formula; space group; method; mean atomic volume [Å³ per atom]; measured
FeIrAl2; Fm-3m, #225; r2SCAN meta-GGA; 12.7; -
Ba8ZrTi7O24; I4mm; r2SCAN meta-GGA; 13.2; -
Ba2PbUS6; C2/m; r²SCAN+rVV10; 28.2; -
C3H11MnNO8P2; P-1, #2; r²SCAN+U+rVV10; 8.7; volume = 8.97 Å³/atom (293 K, diffraction)
EuSe2; I4/mcm, #140; DFT (PBE); 26.0; -
NiPtBi2; P-3m1; DFT (PBEsol); 20.7; -
CoPtIr2Si4; Pm, #6; r2SCAN meta-GGA; 13.8; -
Li2GaBO4; I-4, #82; optB86b-vdW; 9.0; -